rock-salt SrSe [Fm-3m] | vdW-DF | atomic volume 32.7 A^3/atom [expt.: volume 30.23 Å³/atom (diffraction)]
InCr₂F₆ [C2] | r2SCAN+U | vibrational free energy at 50 K 47 meV/atom | vibrational free energy at 100 K 43 meV/atom | vibrational free energy at 200 K 26 meV/atom | vibrational free energy at 298 K 1 meV/atom | vibrational free energy at 600 K -116 meV/atom | vibrational free energy at 1000 K -330 meV/atom
LiSiBO₄ [Pc], (110)-oriented surface | r2SCAN | surface formation energy 0.87 J m⁻²
Ti3ReCo2 [P4/mmm] | HSE06 | calculated band-gap energy 0.00 eV
ZnAlPS [R3m], holes | HSE06+SOC | Seebeck coefficient S at T = 600 K and doping concentration 1e+18 cm⁻³ 633 μV/K | Seebeck coefficient S at T = 600 K and doping concentration 1e+19 cm⁻³ 436 μV/K | Seebeck coefficient S at T = 600 K and doping concentration 1e+20 cm⁻³ 244 μV/K | Seebeck coefficient S at T = 600 K and doping concentration 1e+21 cm⁻³ 90 μV/K
Mg₁₇PdZn₁₁ [Cm] | r2SCAN | density of states at the Fermi level 0.30 per eV per atom
K₃SbSe₄ [R3c] | r2SCAN+rVV10 | occupied Se 4p band center relative to the valence band maximum -1.26 eV
NiPd₆Zn₅ [Cmmm] | r2SCAN | mean Ni Bader volume 11.4 Å³ | mean Pd Bader volume 16.4 Å³ | mean Zn Bader volume 11.0 Å³
two-layer pseudowollastonite (CaSiO₃) [C2/c], native oxygen interstitial (Oᵢ) | r2SCAN with HSE06 band edges | unpaired-spin count for q = +2 0.00 | unpaired-spin count for q = +1 1 | unpaired-spin count for q = 0 0.00 | unpaired-spin count for q = -2 0.00
NaHoNiWO6 [P21] | r2SCAN+U | formation energy per atom -2.55 eV per atom
FeAu [P4/mmm] | r2SCAN (remark: without LO-TO splitting) | highest-frequency Γ mode without LO–TO splitting 204 cm-1
Nb₄ZrC₃ [P6₃/mmc] | OFR2 (remark: doubtful: it includes the strain energy of another functional's geometry) | formation energy per atom -0.57 eV per atom
RbHgTaBr₆ [P-31c] | r2SCAN+rVV10 | NN Ta–Br separation 2.52 Å | NN Hg–Br separation 3.47 Å | NN Rb–Br separation 3.53 Å
Mn3FeB3 [Cmcm] | PBE | atomic volume 8.7 A^3/atom
La5In2 [Ibam] | r2SCAN | In 5p electron count per atom (filled states) 2.1 | occupied In 5p band center relative to the Fermi level -1.32 eV
MgAl2O4 [Cmcm], at 300 K | r2SCAN | frequency at 50% cumulative lattice thermal conductivity 152 cm-1 | frequency at 90% cumulative lattice thermal conductivity 410 cm-1
RuSn8 [P-62m] | PBEsol | formation energy per atom -0.07 eV per atom
La6Sb4O12Se3 [Fd-3m] | r2SCAN | La 5d electron count per atom (filled states) 1.2 | occupied La 5d band center relative to the valence band maximum -4.54 eV | La 4f electron count per atom (filled states) 0.2 | occupied La 4f band center relative to the valence band maximum -3.74 eV | Sb 5s electron count per atom (filled states) 1.5 | occupied Sb 5s band center relative to the valence band maximum -7.84 eV
kagome-staircase Ni₃V₂O₈, 1s core orbital of oxygen, reference: IrO2, in space group 136 | r2SCAN | core-level binding energy referenced to the VBM 528.82 eV | core-electron binding energy shift (ΔCEBE) -1.18 eV | initial-state BE shift -2.18 eV | final-state part of the XPS binding energy shift 1.00 eV
TiAu₉ [C2/m] | r2SCAN | Ti 3d partial density of states at the Fermi level per eV per Ti atom 1.78 | Au 5d partial density of states at the Fermi level per eV per Au atom 0.097
Sr4ZrN4 [P-1] | r2SCAN+SOC (remark: The undoped crystal's own electrons and holes change the coefficient by 10 μV/K or more up to 10¹⁸ per cm³ at 900 K, and the second set's often at heavier doping and lower temperature too. Those values hang on the gap, and on giving electrons and holes the same relaxation time. r2SCAN usually makes a gap too narrow. HSE06 gives these bands a gap of 1.76 eV) | intrinsic σ/τ along the most conductive axis at 900 K 0.0045 ×10¹⁸ per Ω m s | undoped electrical conductivity normalised by relaxation time τ (second principal axis, 900 K) 0.0036 ×10¹⁸ per Ω m s | undoped electrical conductivity normalised by relaxation time τ (third principal axis, 900 K) 0.0027 ×10¹⁸ per Ω m s
rhodium(111)–N-ended ε-Fe2N-type ditantalum nitride (−12−11) interface | r2SCAN+rVV10 (remark: this method failed its lab check) | work of separation (WoS) 4.41 J m⁻² | Wad (capped at 2γ_metal) 4.41 J m⁻² | contact angle θ 49 deg
CaGe2O5 [Pbam], Ga substituting for Ge (5-fold site), 1 in 8 | PBE0 | calculated highest occupied to lowest unoccupied eigenvalue gap 2.758 eV | total spin moment per cell 1 μ_B | maximum site-projected spin moment 0.460 μ_B
C₁₃H₁₄N₆O₃ [P-1] | r2SCAN+rVV10 | formation energy relative to the convex hull 344 meV/atom | cohesive energy 4.79 eV per atom | ρ 1.40 g/cm³
C6H13N3O9S2 [P-1] | r2SCAN+rVV10 | me* along [1−10] 3.3 mₑ
Na₄Sr₂SiP₄ [Cc] | r2SCAN | formation energy relative to the convex hull 0.0 meV/atom | cohesive energy 3.20 eV per atom | ρ 2.58 g/cm³
In₂Se₂S [I4₁md] | r2SCAN | shear modulus G 9 GPa | Young's modulus (Y) 24 GPa
La₂₁Mn₈C₁₂Sb₇ [Fm-3m] | r2SCAN | mean atoms-in-molecules (AIM) charge on La 1.45 e | mean atoms-in-molecules (AIM) charge on Mn 0.45 e | mean atoms-in-molecules (AIM) charge on C -1.77 e | mean atoms-in-molecules (AIM) charge on Sb -1.83 e
C9H12Cu2N8O3 [P-1] | HSE06 | calculated smallest direct gap 3.98 eV
Ca₂VO₃(AsO₄) [Cm] | r2SCAN | k²_max (thickness-shear mode) 0.4 % | maximum e31,f of a clamped film 0.15 C m⁻² | maximum harvesting FOM (e31,f)²/(ε_0ε_r) 0.32 GPa
ordered Hf₀.₅Zr₀.₅O₂ [P2₁], arsenic replacing oxygen (AsO), on the 2a site, fractional coordinates 0.43, 0.14, 0.37 | r2SCAN with HSE06 band edges (remark: further charges may be stable) | unpaired-spin count for q = +3 0.00 | unpaired-spin count for q = +1 0.00 | unpaired-spin count for q = 0 1 | unpaired-spin count for q = -1 0.00
Ir₂Co₅ [R-3m] | r2SCAN | density of states within about 0.2 eV of the Fermi energy 0.960 states/eV per atom | spin polarization near the Fermi level -61.98 % | maximum site-projected spin moment 1.974 μ_B